DFT-r2SCAN predicts that ZrAuZn4 in P6/mmm (ε_biax = +1.6% in the (11-20) plane) has a volume of 16.3 Å³/atom. PET-OMat-S (machine-learned potential) predicts that Ni8Ga2Sb in C2/m has a volume of 12.1 Å³/atom. DFT-r2SCAN gives CoNiZnAl in P4mm a volume of 11.6 Å³/atom. DFT-r2SCAN predicts that PtIr2O6 in Pnnm has a volume of 10.7 Å³/atom. r2SCAN+rVV10 predicts that LiTlHg2S4 in I-42m has a volume of 24.4 Å³/atom. DFT (LDA) gives FeOCl-type HfNCl a volume of 18.3 Å³/atom. DFT-r2SCAN gives Y2Cu7Zn3 in P2/m a volume of 15.1 Å³/atom. DFT-r2SCAN gives NdNiC in P42/mmc a volume of 16.5 Å³/atom. DFT-PBEsol predicts that WPd4 in R-3m has a volume of 14.7 Å³/atom. r2SCAN+rVV10 predicts that Mg14SiTe16 in Cmm2 has a volume of 33.5 Å³/atom. r2SCAN+rVV10 gives RbHg2In4 in Cmmm a volume of 28.2 Å³/atom. DFT-r2SCAN gives W3Al2GeSi3 in C2 a volume of 14.2 Å³/atom. DFT-PBEsol predicts that Ta2RuN in P-6m2 has a volume of 13.3 Å³/atom. DFT-r2SCAN predicts that Mg7CdSi4 in P-43m has a volume of 21.1 Å³/atom. r2SCAN+SOC gives hexagonal La2O3 a volume of 16.4 Å³/atom. When La2O3 (Ia-3) is measured, the volume is 18.62 Å³/atom (diffraction). DFT-r2SCAN gives LaRhH2 in P4/mmm a volume of 13.1 Å³/atom.